Simulation summary

Compound & Symmetry & Case & experimental value & Theory & Result \\
\hline
YNbO₄ (yttrium orthoniobate) & #141 & - & - & DFT-r2SCAN & rms vibrational amplitude of yttrium along a single axis at T = 0 K 0.037 Å; rms vibrational amplitude of niobium along a single axis at T = 0 K 0.034 Å; rms vibrational amplitude of oxygen along a single axis at T = 0 K 0.064 Å \\
HfP₂S₇ & #70 & - & - & DFT-r2SCAN & r2SCAN gap without SOC 2.04 eV \\
BaFeSi₃ & #107 & - & - & TPSS & average DOS within approximately ±0.4 eV of the Fermi level 0.830 states/eV per atom \\
Nb4CuSi & P4/mcc & - & - & DFT-r2SCAN & shear elastic modulus 92.9 GPa; Young's modulus (Y) 240 GPa; Poisson ratio (ν) 0.29; ρ 7.93 g/cm3; bulk modulus of elasticity 193 GPa; A^U 0.22 \\
Zn3Al & Pmmm & - & - & DFT-r2SCAN & Zn 3d orbital occupancy per atom 10; occupied Zn 3d band centre relative to E_F -7.92 eV; Al 3p orbital occupancy per atom 3.1; occupied Al 3p band centre relative to E_F -4.43 eV \\
CdHg₂SeTe₂ & #119 & vanadium-for-Cd substitution, 1 out of 5 & - & DFT-r2SCAN & lattice parameter a 4.531 Å; unit cell dimension c 19.38 Å; doped-site bond distance d_avg, averaged over the 4 nearest neighbours 2.686 Å; relative change in mean atomic volume -0.774 % \\
Cs₂CrF₆ & #139 & - & Cs2CrF6 (Fm-3m): volume 20.40 Å³/atom (diffraction) & DFT-r2SCAN & V/N 20 Å³ per atom \\
MgHgZn₂Se₄ & #121 & - & - & DD-RSH-CAM with spin-orbit coupling & calculated excess of the smallest direct bandgap over the fundamental bandgap at the DD-RSH-CAM level 0.00 eV \\
GaTeCl & #58 & - & - & DFT-HSE06 & calculated minimum direct band gap 3.16 eV; calculated E_gap with SO coupling 2.85 eV; calculated lowest direct bandgap including spin-orbit interaction 2.89 eV \\
MoTe₂ (molybdenum(IV) telluride) & #187 & - & MoTe2 (P21/m): formation enthalpy -84 kJ/mol, or -0.2902 eV/atom (powder, 298.15 K, quoted from O'Hare and Hope); MoTe2 (P63/mmc): cohesive energy 4.05 eV per atom (heats of formation); MoTe2 (hexagonal, P63/mmc): density 7.7 g/cm³ (298 K) & r2SCAN+rVV10 & energy above hull (E_hull) 8 meV atom⁻¹; cohesive energy of the solid 3.97 eV per atom; ρ 7.46 g/cm3; formation energy with SOC -0.289 eV per atom \\
GdPaO4 & R-3m & - & - & DFT-r2SCAN & size of the spin moment per gadolinium atom with spin-orbit interaction included 6.86 μ_B \\
BaAg₂SiSe₂S₂ & #5 & valence-band holes & - & HSE06 + SOC & maximum PF/τ at 300 K 2.7 ×10¹⁰ W/(m K² s); maximum PF/τ at 600 K 7.4 ×10¹⁰ W/(m K² s); maximum PF/τ at 900 K 13 ×10¹⁰ W/(m K² s) \\
Fe₃IrSi₄ & #146 & - & - & DFT-r2SCAN & average DOS within approximately ±0.2 eV of the Fermi level 0.507 states/eV per atom; spin polarization near the Fermi level -79.38 %; maximum atom-resolved spin moment 1.243 μ_B \\
Zr₄InSnC₂ & #187 & - & - & DFT-r2SCAN & a-axis plasma energy 4.3 eV; plasma frequency ω_p along c 2.7 eV \\
HgRh₂Se₄ & #227 & - & - & r2SCAN shifted to the HSE06 gap & absorption coefficient at 589 nm from direct transitions 47 per μm; photovoltaic efficiency limit of a 0.5 μm film from direct optical transitions 23.5 % \\
Ba₂SrZn₃F₁₂ & #166 & - & - & DFT-r2SCAN & B/G ratio 3.24; speed of sound (longitudinal) 4.44 km s⁻¹; transverse wave speed c_T 2.08 km s⁻¹; average sound speed v_avg 2.34 km s⁻¹; Debye temperature 285 K; amorphous limit of the lattice thermal conductivity 0.80 W/(m K) \\